1. MgF2(100) (rutile structure) covered by Al(111): r2SCAN+rVV10 (remark: this method failed a lab check: a work of adhesion's change between two substrates) work of separation (WoS) 0.23 J m⁻², work of adhesion (capped at twice the metal surface energy) 0.23 J m⁻², Young contact angle θ_Y 141 °
2. KF (Fm-3m): DFT-r2SCAN V/N 19 Å^3/atom [measured: volume 19.11 Å³/atom (diffraction)]
3. AlAuSe2 (Ibam), T = 600 K: r2SCAN+rVV10 median mean free path (MFP) of heat-conducting phonons 11 nm, median phonon group velocity (heat-carrying modes) 1.6 km/s, τ_median of heat-conducting phonons 10 ps
4. ReNiDy2O6 (P2_1/c): r2SCAN+U theoretical density 9.62 g cm⁻³, energy relative to competing phases 56 meV atom⁻¹
5. InRuLa5 (P4/mmm): DFT-r2SCAN avg. Bader vol. (La) 28.2 Å³, avg. Bader vol. (Ru) 32.3 Å³, avg. Bader vol. (In) 42.3 Å³
6. Ni2Mn3VP6O24 (P1): DFT-HSE06 theoretical energy band gap 2.2 eV
7. Ga2Sc6CO (Fm-3m): DFT-r2SCAN plasma frequency ω_p 3.07 eV, Fermi-surface rms average of v_F 3.75 ×10⁵ m/s, ρλ 19.7 ×10⁻¹⁶ Ω m²
8. LaYO3(100) [Pnma] grown on Ba2ZnN2(001) [I4/mmm]: r2SCAN+rVV10 with HSE06 band edges valence band offset ΔE_v (positive if lower in the substrate) -2.65 eV, conduction band offset ΔE_c (positive if lower in the substrate) 2.52 eV
9. Ag2MgSiS4 (I-42m): DFT-HSE06 theoretical min. direct gap 2.73 eV, theoretical band gap with SOC 2.64 eV
10. Co3CrSc2 (11-22) surface (P6_3/mmc): r2SCAN+rVV10 workfunction 4.0 eV
11. CeSe2Br2 (C2/m), T = 300 K: r2SCAN+rVV10 median mean free path (MFP) of heat-conducting phonons 15 nm, median phonon group velocity (heat-carrying modes) 1.3 km/s, τ_median of heat-conducting phonons 11 ps
12. YPd2GaSi (P4/nmm): DFT-r2SCAN formation enthalpy -0.9 eV atom⁻¹
13. InCuIBr3 (P1): DFT-HSE06 theoretical energy band gap 2.5 eV
14. BaGaSi (P-6m2), on the lattice of BaCuSi: DFT-r2SCAN density of states within about 0.2 eV of the Fermi energy 0.413 states/eV per atom, mean carrier speed at the Fermi energy 5.047 10⁵ m/s, polarization-averaged intraband plasma energy 3.559 eV, unscreened plasma energy in the basal plane 4.064 eV, Drude plasma energy ħω_p along the c axis 2.233 eV, direction-averaged ρλ 22.06 10⁻¹⁶ Ω m²
15. HfCoCuIn (F-43m): DFT-r2SCAN (remark: metallic, and in good metals electrons carry most of the heat) B/G 1.90, speed of longitudinal sound waves 4.63 km/s, transverse acoustic velocity 2.57 km/s, Debye-averaged speed of sound 2.86 km/s, Debye temp. 340 K, minimum lattice thermal conductivity 0.86 W/m-K
16. CaSc4O6 (Cmcm): DFT-r2SCAN formation enthalpy -3.5 eV atom⁻¹